Computed values

Within rVV10, Nb2S [No. 129] is found to have a ΔEf of -0.7 eV atom⁻¹. ZnTcF6 [R-3] was studied in DFT-r2SCAN, where its ΔEf equals -2.5 eV atom⁻¹. Within DFT-r2SCAN, NbAmNa5P4 [No. 9] is found to have a μ_0M_s of 0.30 T. GeCl2Br2 [No. 15] was studied in HSE06+D3, where its theoretical energy gap equals 4.7 eV. Cu6Mg6Sr [No. 71] was studied in DFT-r2SCAN, where its minimum Cu–Cu interatomic distance equals 2.60 Å, its distance between the nearest magnesium and copper atoms equals 2.70 Å, its minimum Mg–Mg interatomic distance equals 2.79 Å and its distance between the nearest strontium and magnesium atoms equals 3.15 Å. Within vdW-DF-C09, wolframite-type scandium orthotantalate [No. 13] (+2.4% uniaxial deformation along [010], cell otherwise fixed) is found to have a theoretical energy gap of 4.0 eV. Within DFT-r2SCAN, NaCuZrTeSe2 [Cmcm] is found to have an electronic density of states at the Fermi level N(EF) of 0.049 per eV per atom. AuPt6V [No. 123] was studied in DFT-r2SCAN, where its N_3d(EF) of V in states/(eV·V atom) equals 1.55, its N_5d(EF) of Pt in states/(eV·Pt atom) equals 1.00 and its N_5d(EF) of Au in states/(eV·Au atom) equals 0.32. Rb2KCrI6 [R-3] was studied in DFT-HSE06, where its theoretical energy gap equals 2.0 eV. PuPb2NaCl8 [No. 10] was studied in r2SCAN+rVV10, where its ΔEf equals -1.9 eV atom⁻¹. Ta2CrO6 [No. 14] was studied in r2SCAN+U, where its compression modulus equals 170 GPa. Measurements on Cu2O (Pn-3m) find a volume of 12.97 Å³/atom (diffraction). cuprite (dicopper oxide) was studied in r2SCAN+rVV10, where its V/N equals 13 Å^3/atom. Within DFT (LDA), Ag7Ir [No. 225] (at a pressure of 12 GPa) is found to have a near-Fermi-level density of states (DOS, window half-width ≈ 0.2 eV) of 0.401 states/eV per atom. Ta2ZrMoC4 [Pmmm] was studied in DFT-PBEsol (remark: without LO-TO splitting), where its highest Γ-point phonon frequency equals 663 cm-1. Within DFT-r2SCAN, Er3LaS6 [No. 11] (temperature: 300 K) is found to have a lattice thermal conductivity of 3.5 W/m·K, a κ_lat without phonon-isotope scattering of 3.5 W/m·K, a κ_lat (grain size 100 nm) of 2.3 W/m·K, a phonon thermal diffusivity of 2.1 mm²/s, an isochoric heat capacity Cv of 1.64 MJ/(m³ K) and a mode-heat-capacity-weighted average anharmonic linewidth as a percentage of frequency of 1.7. Within r2SCAN with HSE06 band edges, an O vacancy in Cu2SrO2 [No. 141] (Δμ at the growth limit of lowest defect ΔHf) (remark: further charges may be stable) is found to have a formation energy in the -4 charge state with the Fermi level at the valence band maximum of 15.49 eV. Within PET-OMAD-S (machine-learned potential), ordered Ga0.5Al0.5As [No. 156] is found to have a C44 of 29.49 GPa, a Poisson's ratio from the Hill-averaged bulk and shear moduli of 0.277, a theoretical Vickers hardness (Hv, empirical model) of 5.377 GPa, a longitudinal wave speed cL in a polycrystal of 5.071 km s⁻¹, a polycrystalline transverse sound velocity of 2.818 km s⁻¹ and an elastic Debye temperature θD of 329.4 K. Within DFT-r2SCAN, a (100) slab of Aurivillius-phase W2Bi2O9 [No. 60] (outermost layer a half-occupied layer of O, subsurface O and W) is found to have a theoretical band gap at the surface of 2.10 eV. Li9Ba2Cu19 [P-3m1] was studied in r2SCAN+rVV10, where its compression modulus equals 35 GPa. SnPd8Si2 [No. 12] was studied in DFT-r2SCAN, where its imaginary dielectric function ε2 (interband only) at 3 eV equals 10 and its imaginary dielectric function ε2 (interband only) at 5 eV equals 5.9. Within r2SCAN with HSE06 band edges, a Mg dopant on an In site in TaInSr2O6 [No. 12] (Δμ at the growth limit of lowest defect ΔHf) (remark: further charges may be stable) is found to have a formation energy in the 0 charge state with the Fermi level at the valence band maximum of 1.20 eV and a formation energy in the -1 charge state with the Fermi level at the valence band maximum of 2.16 eV. Within r2SCAN + SOC, Pt14MnCr [No. 123] is found to have a spin part of the magnetisation of 0.11 T. Within DD-RSH-CAM, interstitial Sc in Ba3Sc4O9 [R-3m] is found to have a trap level Et − Ev (+2/+3) of 4.95 eV and a trap depth Ec − Et (+2/+3) of 1.15 eV. Within DFT-r2SCAN, GaNbIr2 [No. 139] is found to have a number of electrons in occupied 4p states per Ga atom of 2.4 and an occupied Ga 4p band centre relative to EF of -4.63 eV. Within DFT-r2SCAN, Ti8Co2PdSb4 [I-42m] is found to have a N_3d(EF) of Ti in states/(eV·Ti atom) of 0.76, a N_3d(EF) of Co in states/(eV·Co atom) of 0.53, a N_4d(EF) of Pd in states/(eV·Pd atom) of 0.078, a N_5s(EF) of Sb in states/(eV·Sb atom) of 0.004 and a N_5p(EF) of Sb in states/(eV·Sb atom) of 0.072. Pd11Mn [No. 71] (under biaxial strain of -0.8% in the (001) plane) was studied in DFT-PBEsol (remark: not the ground state), where its longest Pd–X distance (X = first-shell neighbor) equals 2.772 Å and its (001) out-of-plane strain equals 1.162 %. CuN4H12I4 [No. 12] was studied in DFT-HSE06, where its theoretical energy gap equals 2.5 eV. Within DFT-r2SCAN, CuZrLa2 [No. 65] is found to have a plasma frequency ωp of 2.33 eV, a root mean square (RMS) electron velocity on the Fermi surface of 2.51 ×10⁵ m/s, a resistivity–mean free path product (ρλ) of 25.3 ×10⁻¹⁶ Ω m², a minimum plasma energy ħω_p of 2.21 eV, a maximum plasma frequency of 2.39 eV and a ρ × λ (best axis) of 21.8 ×10⁻¹⁶ Ω m². Within r2SCAN + SOC, conduction-band electrons in In2CuAsTe2 [No. 119] (remark: The undoped crystal's own electrons and holes change the coefficient by 10 μV/K or more up to 10¹⁸ per cm³ at 600 K and up to 10¹⁹ at 900 K, and the second set's often at heavier doping and lower temperature too. Those values hang on the gap, and on giving electrons and holes the same relaxation time. r2SCAN usually makes a gap too narrow. HSE06 gives these bands a gap of 0.44 eV) is found to have a Seebeck coefficient α for a doping density of 1e+18/cm³ at 900 K of -96 μV K⁻¹ and a Seebeck coefficient α for a doping density of 1e+19/cm³ at 900 K of -139 μV K⁻¹. Within r2SCAN+rVV10, ordered In1.75Ga0.25TeSe4 [No. 82] is found to have a modulus of rigidity (G) of 19 GPa and a Young's modulus of 45 GPa. Within DFT-r2SCAN, Sn2InPtBa [No. 44] is found to have a principal component of the electric field gradient at the barium site of 3.96 ×10²¹ V/m², an electric field gradient asymmetry η at the barium nucleus of 0.20, a magnitude of the Ba quadrupole coupling constant of 22.6 MHz, a highest nuclear quadrupole resonance frequency of barium of 11.4 MHz, a principal component of the electric field gradient at the indium site of 16.0 ×10²¹ V/m² and an electric field gradient asymmetry η at the indium nucleus of 0.26. Na on Ca's site next to Y on Ca's site in CaF2 [Fm-3m] was studied in DFT-HSE06, where its complex binding energy ((Na_Ca-Y_Ca)• from Na_Ca× + Y_Ca•, positive means attraction) equals 0.20 eV and its complex binding energy ((Na_Ca-Y_Ca)× from Na_Ca′ + Y_Ca•, positive means attraction) equals 0.56 eV.